Q: What volume of the conventional unit cell has been measured for PbPtF6 (BaGeF6 type, R-3m, hexagonal axes, Z = 3, powder)?
A: 320.1 Å³, or 13.34 Å³ per atom.

Task: give the experimental result for CsCeF5 (P21/c, Z = 8, 295 K, diffraction).
Answer: volume of the conventional unit cell 968.4 Å³, or 17.29 Å³ per atom

Task: give the experimental result for C7H7KO6S (P-1, 44 atoms per cell, 293 K, diffraction).
Answer: volume of the conventional unit cell 486.1 Å³, or 11.05 Å³ per atom

Q: What volume of the conventional unit cell has been measured for NiO (β, trigonal, R-3m, hexagonal axes, 6 atoms per cell)?
A: 54.65 Å³, or 9.11 Å³ per atom.

Q: What volume of the conventional unit cell has been measured for La3NbO7 (Pnma, 44 atoms per cell, diffraction)?
A: 657.4 Å³, or 14.94 Å³ per atom.

Task: give the experimental result for AlSb (zincblende, F-43m, Z = 4, 298 K).
Answer: volume of the conventional unit cell 231.7 Å³, or 28.96 Å³ per atom

Task: give the experimental result for LiMn2O4 (spinel, Fd-3m, 56 atoms per cell).
Answer: volume of the conventional unit cell 561.5 Å³, or 10.03 Å³ per atom

Q: What volume of the conventional unit cell has been measured for CoF2 (rutile, P42/mnm, 6 atoms per cell)?
A: 69.67 Å³, or 11.61 Å³ per atom.

Q: What volume of the conventional unit cell has been measured for ThH2SO6 (Pnma, Z = 4, 100 K, diffraction)?
A: 497.9 Å³, or 12.45 Å³ per atom.

Task: give the experimental result for ZrRu2 (MgZn2 type (C14), P63/mmc, 12 atoms per cell).
Answer: volume of the conventional unit cell 194.7 Å³, or 16.23 Å³ per atom

Task: give the experimental result for LiGaGe (P63mc, 6 atoms per cell, diffraction).
Answer: volume of the conventional unit cell 102.4 Å³, or 17.07 Å³ per atom

Q: What volume of the conventional unit cell has been measured for PbO (tetragonal, P4/nmm, 4 atoms per cell)?
A: 79.52 Å³, or 19.88 Å³ per atom.

Task: give the experimental result for FeVSb (half-Heusler, F-43m, Z = 4).
Answer: volume of the conventional unit cell 198.2 Å³, or 16.51 Å³ per atom

Task: give the experimental result for ZrNiGe (Pnma, Z = 4, quoted from experiment).
Answer: volume of the conventional unit cell 187.3 Å³, or 15.61 Å³ per atom

Task: give the experimental result for Pu2Co (P-62m, Z = 3, X-ray diffraction).
Answer: volume of the conventional unit cell 190.1 Å³, or 21.13 Å³ per atom

Q: What volume of the conventional unit cell has been measured for Cs2NaTiCl6 (Fm-3m, Z = 4, X-ray powder diffraction)?
A: 1123 Å³, or 28.07 Å³ per atom.